DFT results

| crystal | symmetry | system | measured | method | remark | result |
|---|---|---|---|---|---|---|
| Cd(VO)2(PO4)2 | #14 | - | - | r²SCAN+U | - | V_zz at the Cd nucleus -3.97 ×10²¹ V/m²; Cd quadrupolar asymmetry parameter η_Q 0.52 |
| Ce3HfO7 | #63 | - | - | r²SCAN+U | - | DOS at the Fermi level 1.13 per eV per atom |
| PbNi2V2O8 | I41cd | - | - | r²SCAN+U | - | bulk elastic modulus 95 GPa |
| NH4Cl | #186 | - | NH4Cl (sal ammoniac, Pm-3m): formation enthalpy -75.15 kcal/mol | r²SCAN+rVV10 | - | formation enthalpy -0.67 eV/atom |
| TiO(SeO4) | #15 | - | - | DFT-r2SCAN | - | formation enthalpy -1.75 eV/atom |
| CuV2F12 | #2 | - | - | r²SCAN+U+rVV10 | - | V_zz at the Cu nucleus -25.5 ×10²¹ V/m²; Cu quadrupolar asymmetry parameter η_Q 0.24; Cu NQCC (absolute value) 135 MHz; Cu NQR frequency ν_NQR (highest line) 68.4 MHz; V_zz at the V nucleus -3.39 ×10²¹ V/m²; V quadrupolar asymmetry parameter η_Q 0.32 |
| CaYPd4In2 | #187 | - | - | DFT-r2SCAN | metallic, and in good metals electrons carry most of the heat | electronic contribution to the thermal conductivity at 300 K (Wiedemann–Franz law) 54 W m-1 K-1; ratio of bulk to shear moduli (K/G) 2.69; longitudinal sound velocity 4.04 km s⁻¹; S-wave velocity V_S 2.02 km s⁻¹; average speed of sound 2.26 km s⁻¹; T_Debye 246 K; minimal lattice thermal conductivity (k_min) 0.60 W m-1 K-1 |
| La2PdCu | #11 | - | - | DFT-r2SCAN | - | elastic modulus c44 11.1 GPa; elastic modulus c55 7.9 GPa; elastic modulus c66 16.8 GPa; elastic modulus c15 -0.2 GPa; elastic modulus c25 4.2 GPa; elastic modulus c35 -1.7 GPa |
| CdI2-type HfSe2 | - | - | - | r²SCAN with spin–orbit coupling | The undoped crystal's own electrons and holes change the coefficient by 10 μV/K or more up to 10¹⁸ per cm³ at 600 K and up to 10¹⁹ at 900 K, and the second set's often at heavier doping and lower temperature too. Those values hang on the gap, and on giving electrons and holes the same relaxation time. r2SCAN usually makes a gap too narrow. HSE06 gives these bands a gap of 0.96 eV | thermoelectric power of the undoped crystal parallel to the a axis at 600 K -96 μV K⁻¹; thermoelectric power of the undoped crystal parallel to the a axis at 900 K -108 μV K⁻¹; intrinsic S_cc(600 K) 435 μV K⁻¹; intrinsic S_cc(900 K) 363 μV K⁻¹ |
| Pt2RhTe6 | #12 | - | - | r²SCAN+rVV10 | - | DOS at the Fermi level 0.35 per eV per atom |
| double perovskite Ba2ScSbO6 | - | at 300 K | - | DFT-r2SCAN | - | median heat-carrier MFP 61 nm; median group velocity of heat-carrying phonons 3.2 km s⁻¹; median relaxation time τ of the heat carriers 14 ps |
| TaW2N3 | #155 | - | - | DFT-r2SCAN | - | volume per atom 10.4 Å³/atom |
| Sr2Pd3Ge5 | #72 | - | - | DFT-r2SCAN | - | reflectance (λ = 450 nm) 46 %; reflectance (λ = 550 nm) 53 %; reflectance (λ = 633 nm) 60 %; reflectance (λ = 650 nm) 61 % |
| ScMn3Pt4 | #51 | - | - | DFT-r2SCAN | - | occupation n_3d per Sc atom 1.9; band center ε_3d − E_F of occupied Sc states -3.05 eV; occupation n_3d per Mn atom 5.5; band center ε_3d − E_F of occupied Mn states -3.29 eV; occupation n_5d per Pt atom 9.1; band center ε_5d − E_F of occupied Pt states -3.59 eV |
| Sc4SiPSe2 | #10 | - | - | DFT-r2SCAN | - | shear modulus 59.5 GPa; Young's modulus E 146 GPa; ν 0.22; calculated density 4.09 g/cm³; bulk modulus 87.5 GPa; universal anisotropy index A^U 0.33 |
| CaVSiO4 | #62 | - | - | DFT-r2SCAN | - | calculated density 3.50 g/cm³; E_compound − E_competing phases 30 meV atom⁻¹; E_coh per atom 6.23 eV/atom |
| Mg5HgO6 | #10 | - | - | DFT-PBEsol | - | hole conductivity effective mass (directional harmonic mean) 1.097 m_0; G_VRH 79.11 GPa; E_VRH 202.3 GPa; Poisson's ratio (Hill) 0.279; polycrystalline P-wave velocity 6.764 km s⁻¹ |
| BaInGeF | #129 | - | - | DFT-r2SCAN | - | phonon MFP at 50% of cumulative κ_L at 300 K from the Boltzmann transport equation with r2SCAN 22.2 nm; relative weight of four-phonon processes in the scattering of heat-conducting phonons at 300 K (r2SCAN Boltzmann transport) 7.4 % |
| MoRu4Ga3 | #139 | - | - | DFT-r2SCAN | - | calculated density 10.68 g/cm³; E_compound − E_competing phases -22 meV atom⁻¹; E_coh per atom 5.25 eV/atom; D(E_F) 0.27 per eV per atom |
| non-crystalline AsSbSe (atomic ratio As:Sb:Se = 11:10:79) | - | - | - | r²SCAN+rVV10 | a learned potential made the glass | relative permittivity ε_r (static) 14.4 |
| RbDyCdSe3 | #63 | - | - | a fit to the RPA's screening (on r²SCAN's bands) | - | inverse screening radius 1.20 Å⁻¹ |
| InS | #58 | - | volume 23.29 Å³/atom (diffraction) | DFT-r2SCAN | - | volume per atom 24.8 Å³/atom |
| LiHF2 | #166 | - | - | r²SCAN shifted to the HSE06 gap | - | E_onset (direct absorption, α = 1/μm) 10.73 eV; computed absorption onset relative to the band gap 0.05 eV; E_onset (direct absorption, α = 10/μm) 11.12 eV; absorption coefficient at 589 nm from direct transitions 0.00 per μm; η_max of an ideal 0.5 μm thick solar cell (direct transitions only) 0.0 % |
| Co4PtRh3 | #160 | at 5 GPa | - | MACE-MPA-0 (machine-learned potential) | - | volume per atom 12.8 Å³/atom |
| CdS | #156 | - | CdS (wurtzite, zincblende): hole mass 0.8 m_e (300 K) | DFT-PBEsol | - | hole conductivity effective mass (directional harmonic mean) 0.284 m_0 |
| NiO2 | #166 | - | - | r²SCAN+U | - | volume per atom 10.3 Å³/atom |
| Ni7Pd3 | #12 | - | - | DFT-r2SCAN | - | volume per atom 12.0 Å³/atom |
| LiYb2Pt2 | #71 | - | - | DFT-r2SCAN | - | volume per atom 20.1 Å³/atom |
| LaRhIr2 | #166 | - | - | DFT-r2SCAN | - | La 5d PDOS at E_F (states/eV/La atom) 0.30; La 4f PDOS at E_F (states/eV/La atom) 0.063; Rh 4d PDOS at E_F (states/eV/Rh atom) 1.04; Ir 5d PDOS at E_F (states/eV/Ir atom) 1.01 |
| NbCrB3 | #63 | - | - | DFT-r2SCAN | - | Cr NQCC (absolute value) 8.85 MHz; Cr NQR frequency ν_NQR (highest line) 5.10 MHz |
| Ti4TaNb | P-1 | - | - | DFT-r2SCAN | - | DOS at the Fermi level 1.29 per eV per atom |
| Ca5As3 | #193 | - | - | r²SCAN+rVV10 | - | volume per atom 26.0 Å³/atom |